Calculated properties

Task: estimate the r2SCAN+rVV10 result for C8H6MoO3 in P21/c.
Answer: mean atomic volume 11.4 Å³/atom

Task: estimate the SevenNet-0+D3(BJ) (machine-learned potential) result for C6H6N4O2 in P-1 (+2% biaxial strain in the (100) plane).
Answer: mean atomic volume 9.6 Å³/atom
Measurements on unstrained C6H6N4O2 (P-1) find a volume of 9.31 Å³/atom (153 K, diffraction).